Simulation summary

| Compound | Space group | Case | Theory | Remark | Result | observed |
|---|---|---|---|---|---|---|
| La3Mg2Pd2Si4 | Immm | - | r2SCAN | - | optical dielectric constant (real part, 633 nm) 5.4; optical dielectric constant (imaginary part, 633 nm) 19 | - |
| KZn4Sb3O12 | R3 | holes | r²SCAN with spin–orbit coupling | The holes are so heavy that they may hop rather than move in bands, which the calculation assumes | Seebeck coefficient (1e+18 cm⁻³ doping, 300 K) 805 μV/K; Seebeck coefficient (1e+19 cm⁻³ doping, 300 K) 606 μV/K; Seebeck coefficient (1e+20 cm⁻³ doping, 300 K) 408 μV/K; Seebeck coefficient (1e+21 cm⁻³ doping, 300 K) 212 μV/K | - |
| Rb2Li3GaS4 | Ibam | - | r²SCAN shifted to the HSE06 gap | - | refractive index n along [100] at λ = 589 nm 2.03; refractive index at 589 nm for light polarized along b 2.03; n (E ∥ c, λ = 589 nm) 2.01 | - |
| pyroxene-type BiGaO3 | - | uniaxial strain ∥ [001]: +2.4% | PET-OMAD-S (machine-learned potential) | - | strain-induced change in total energy 1.494 meV atom⁻¹; σ (uniaxial, tension positive) 1.586 GPa | - |
| MnPd5Ge | P4/mmm | - | r2SCAN | - | elastic shear modulus 57.9 GPa; elastic modulus 155 GPa; lateral contraction ratio ν 0.34; ρ 10.1 g/cm^3; bulk modulus under hydrostatic loading 158 GPa; universal elastic anisotropy index 0.41 | - |
| bulk Janus 2H-MoSeS | - | native sulfur interstitial (S_{i}), under the most favorable growth conditions for the defect | r²SCAN+rVV10 with HSE06 band edges | further charges may be stable | ΔH_f (E_F = E_VBM + E_g/2) 3.45 eV | - |
| GaN(11−20)/Tl(0001) interface | - | - | r²SCAN+rVV10 with HSE06 band edges | - | barrier height Φ_Bn 1.12 eV | - |
| C9H11ClN2O | P-1 | at 1 GPa | r²SCAN+D3(BJ) | - | mean atomic volume 9.1 Å³ per atom | C9H11ClN2O (P-1) at ambient pressure: volume 10.41 Å³/atom (293 K, diffraction) |
| Si0.4286N0.5714 glass | - | substitutional iron impurity at the silicon site (Fe_{Si}), site-averaged | HSE06 | this method failed its lab check in oxides; a learned potential made the glass; only 2 of 6 sites gave a value | Hubbard correlation energy U_eff of the center with charge -1 1.75 eV; Hubbard correlation energy U_eff of the center with charge -2 1.04 eV | - |
| Cs5TlBr6 | C2/m | - | r²SCAN+rVV10 | - | E_hull 47 meV atom⁻¹; atomization energy per atom 3.09 eV per atom; ρ 4.15 g/cm^3; E_form (SOC) -1.812 eV per atom | - |
| Ba2Sr2PdAu2 | C2/m | - | r2SCAN | - | density of states at the Fermi level 0.60 per eV per atom | - |
| BaAgBiTe3 | P21/m | - | r²SCAN with spin–orbit coupling | The undoped crystal's own electrons and holes change the coefficient by 10 μV/K or more up to 10¹⁸ per cm³ at 300 K, up to 10¹⁹ at 600 K and up to 10²⁰ at 900 K, and the second set's often at heavier doping and lower temperature too. Those values, of which some even have their sign reversed, hang on the gap, and on giving electrons and holes the same relaxation time. r2SCAN usually makes a gap too narrow. HSE06 gives these bands a gap of 0.54 eV | Seebeck coefficient at zero doping and 300 K with 1/τ(E) ∝ DOS(E) -516 μV/K; Seebeck coefficient at zero doping and 600 K with 1/τ(E) ∝ DOS(E) -278 μV/K; Seebeck coefficient at zero doping and 900 K with 1/τ(E) ∝ DOS(E) -190 μV/K | - |